{"formula": "monoclinic Cl6YYb", "sg": "C2", "xc": "r²SCAN+rVV10", "dNN(Yb–Cl) [angstrom]": 2.60, "dNN(Y–Cl) [angstrom]": 2.64}
{"formula": "Zn4BeS5", "sg": "I-4m2", "case": "self-trapped hole", "xc": "DFT-r2SCAN", "remark": "no self-trapped carrier was found", "polaron stabilization energy [eV]": 0.00}
{"formula": "scheelite-type strontium tungstate", "xc": "rev-vdW-DF2", "theoretical direct band gap [eV]": 4.441}
{"formula": "trigonal CoF6MgSn", "sg": "P312", "xc": "r²SCAN+U", "modulus of the cobalt nuclear quadrupole coupling e²Qq/h [MHz]": 98.2, "Co NQR frequency ν_NQR (highest line) [MHz]": 21.0, "EFG tensor eigenvalue Vzz for Sn [×10²¹ V/m²]": -2.10, "η of the EFG at Sn": 0.00, "EFG tensor eigenvalue Vzz for F [×10²¹ V/m²]": -5.20, "η of the EFG at F": 0.64}
{"formula": "tetragonal AlAs3In2", "sg": "I-4m2", "case": "calculated at 300 K", "xc": "r²SCAN+rVV10", "lattice contribution to the thermal conductivity [W/mK]": 18, "kL (no isotope scattering) [W/mK]": 18, "lattice thermal conductivity at a crystallite size of 100 nm [W/mK]": 6.3, "lattice contribution to the thermal diffusivity [mm²/s]": 12, "constant-volume volumetric heat capacity ρc_v [MJ/(m³ K)]": 1.47, "anharmonic phonon line width in % of frequency (heat-capacity-weighted average)": 0.65}
{"formula": "Pm-3m AuZn(110) on Cmc21 Ge2ON2(110)", "xc": "r²SCAN+rVV10", "remark": "this method failed a lab check: work of separation", "work of separation per unit area [J m-2]": 1.78}
{"formula": "orthorhombic In3SbTe2 (IST)", "sg": "Immm", "xc": "PBEsol + spin-orbit coupling", "ρ (I ∥ a) at 300 K [uOhm cm]": 16, "b-axis resistivity at 300 K [uOhm cm]": 14, "resistivity ρc at T = 300 K [uOhm cm]": 18}
{"formula": "double perovskite strontium yttrium tantalate", "measured": "volume 14.04 Å³/atom (293 K, diffraction)", "xc": "DFT-r2SCAN", "V/N [A^3/atom]": 14.1}
{"formula": "orthorhombic Ca3LaPd2", "sg": "Pmc21", "xc": "DFT-r2SCAN", "3d-projected local density of states at the Fermi level per eV per calcium atom": 0.47, "5d-projected local density of states at the Fermi level per eV per lanthanum atom": 1.44, "4f-projected local density of states at the Fermi level per eV per lanthanum atom": 0.096, "4d-projected local density of states at the Fermi level per eV per palladium atom": 0.11}
{"formula": "wolframite indium tantalate", "case": "point defect Va_O, 4g site at (0.24, 0.12, 0.6), under growth conditions most favorable to the defect", "xc": "r²SCAN with HSE06 band edges", "remark": "further charges may be stable", "formation energy E_f of the defect with charge +2 for a Fermi level at the top of the valence band [eV]": -4.38, "formation energy E_f of the defect with charge +1 for a Fermi level at the top of the valence band [eV]": -1.08, "formation energy E_f of the defect with charge 0 for a Fermi level at the top of the valence band [eV]": 2.14, "formation energy E_f of the defect with charge -1 for a Fermi level at the top of the valence band [eV]": 6.90, "formation energy E_f of the defect with charge -2 for a Fermi level at the top of the valence band [eV]": 11.81}
{"formula": "monoclinic Ag5Hf", "sg": "C2/m", "xc": "DFT-r2SCAN", "nearest-neighbour Ag–Ag distance [angstrom]": 2.84, "dNN(Hf–Ag) [angstrom]": 2.89}
{"formula": "Ca3AtCl5", "sg": "Cmmm", "xc": "r²SCAN+rVV10", "V/N [A^3/atom]": 30.4}
{"formula": "hexagonal BaCuNiSi", "sg": "P63mc", "xc": "DFT-r2SCAN", "ratio of absorption cross-section to particle volume for a small sphere suspended in water at wavelengths of 400 to 700 nm [μm²/μm³]": 30, "ratio of absorption cross-section to particle volume for a small sphere suspended in water at wavelengths of 700 to 1350 nm [μm²/μm³]": 6.2}
{"formula": "orthorhombic AlAu2BaSe4", "sg": "I222", "xc": "r²SCAN+rVV10", "D(EF) with spin-orbit interaction [per eV per atom]": 0.32}
{"formula": "rhombohedral B2CCe", "sg": "R-3m", "xc": "DFT-r2SCAN", "formation enthalpy [eV atom⁻¹]": -0.60}
{"formula": "trigonal C3Cr6GaLiMg", "sg": "P3m1", "xc": "PBEsol+DMFT at 600 K with a fixed double counting, paramagnetic", "DMFT bandgap Eg in the PM phase [eV]": 0.0, "DMFT mass renormalization": 1.47, "DMFT Sommerfeld coefficient per mole of formula units [mJ/(mol K²)]": 35.1, "largest equal-time local moment ⟨m_z²⟩^(1/2) from dynamical mean-field theory (DMFT) [μ_B]": 2.09, "max. long-lived local moment mz (DMFT, PM phase) [μ_B]": 0.54}
{"formula": "Ti3O5", "sg": "C2/m", "xc": "DFT-r2SCAN", "dNN(Ti–O) [angstrom]": 1.87}
{"formula": "monoclinic Cl8Na2OsSr", "sg": "P2/m", "xc": "r²SCAN+rVV10", "electron effective mass me* at 6° to [10−1] [m_0]": 24}
{"formula": "rhombohedral AgS3Sn2Te", "sg": "R-3m", "case": "free holes", "xc": "HSE06 + spin-orbit coupling", "S (900 K, doping 1e+18 cm⁻³) [uV/K]": -79, "S (900 K, doping 1e+19 cm⁻³) [uV/K]": 86, "S (900 K, doping 1e+20 cm⁻³) [uV/K]": 292, "S (900 K, doping 1e+21 cm⁻³) [uV/K]": 111}
{"formula": "monoclinic Cr3P4Rh", "sg": "Pm", "xc": "DFT-r2SCAN", "remark": "metallic, and in good metals electrons carry most of the heat", "B/G ratio": 1.27, "longitudinal wave velocity [km/s]": 6.28, "transverse elastic wave velocity vt [km/s]": 3.89, "average sound speed v_avg [km/s]": 4.29, "Debye temperature [K]": 534, "κ_min [W/mK]": 1.4}
{"formula": "trigonal AcCrO6Te", "sg": "P312", "xc": "r²SCAN+U", "E_hull [meV/atom]": 0.0, "density ρ [g/cc]": 6.61, "ΔEf with SOC [eV atom⁻¹]": -2.414}
{"formula": "MoNb8V2", "case": "(100)-cut slab, thickness t ≈ 8 Å (ordered-cell indices), W substitution at the outermost V sites", "xc": "optB88-vdW", "remark": "doubtful", "DOS near EF (about ±0.2 eV) [states/eV per atom]": 0.991}
{"formula": "wurtzite zinc(II) oxide", "case": "biaxially strained by +1.2% in the (10-10) plane", "xc": "DFT-PBEsol", "lowest zone-center optical phonon frequency (negative if imaginary) [cm^-1]": 88.27}
{"formula": "tetragonal O6PdSr2Ti", "sg": "I4/m", "xc": "DFT-r2SCAN", "V/N [A^3/atom]": 12.0}
{"formula": "monoclinic CuLa2O6Ru", "sg": "C2/m", "xc": "DFT-HSE06", "theoretical smallest valence-to-conduction band separation at the same k-point [eV]": 1.62}
{"formula": "cubic ordered Cu3Ta0.5Nb0.5Se4", "sg": "F-43m", "case": "point defect Mg_Cu", "xc": "DFT-HSE06", "remark": "further charges may be stable", "E(+/0) - E_VBM [eV]": 1.48, "E_CBM - E(+/0) [eV]": 0.82}
{"formula": "orthorhombic GdPd2Si", "sg": "Pnma", "xc": "DFT-r2SCAN", "number of electrons in occupied 3p states per Si atom": 3.0, "DOS-weighted average of E − EF over occupied Si 3p states [eV]": -3.50}
{"formula": "Cmcm YGe(010) on Fm-3m NaBr(110)", "xc": "r²SCAN+rVV10", "remark": "this method failed a lab check: work of separation", "work of separation per unit area [J m-2]": 0.539}
{"formula": "monoclinic Pd5Te", "sg": "C2/m", "xc": "DFT-r2SCAN", "Re(ε) at 633 nm": -6.6, "imaginary part of the dielectric constant at a wavelength of 633 nm": 19}
{"formula": "rhombohedral NP3Sc8Se4", "sg": "R-3m", "xc": "DFT-r2SCAN", "imaginary part of the interband dielectric function at 0.5 eV": 20, "imaginary part of the interband dielectric function at 0.75 eV": 9.9, "imaginary part of the interband dielectric function at 1 eV": 5.5, "imaginary part of the interband dielectric function at 1.25 eV": 5.2, "imaginary part of the interband dielectric function at 1.5 eV": 5.0, "imaginary part of the interband dielectric function at 2 eV": 6.2}
{"formula": "beta-hafnium oxide phosphate", "xc": "DFT-r2SCAN", "vibrational Helmholtz free energy at 50 K [meV/atom]": 89, "vibrational Helmholtz free energy at 100 K [meV/atom]": 88, "vibrational Helmholtz free energy at 200 K [meV/atom]": 80, "vibrational Helmholtz free energy at 298 K [meV/atom]": 66, "vibrational Helmholtz free energy at 600 K [meV/atom]": -10, "vibrational Helmholtz free energy at 1000 K [meV/atom]": -162}
{"formula": "La2ScZn3Ga4", "sg": "P-4m2", "xc": "DFT-r2SCAN", "number of electrons in occupied 5d states per La atom": 2.3, "DOS-weighted average of E − EF over occupied La 5d states [eV]": -2.07, "number of electrons in occupied 4f states per La atom": 0.2, "DOS-weighted average of E − EF over occupied La 4f states [eV]": -1.32, "number of electrons in occupied 3d states per Sc atom": 1.8, "DOS-weighted average of E − EF over occupied Sc 3d states [eV]": -1.34}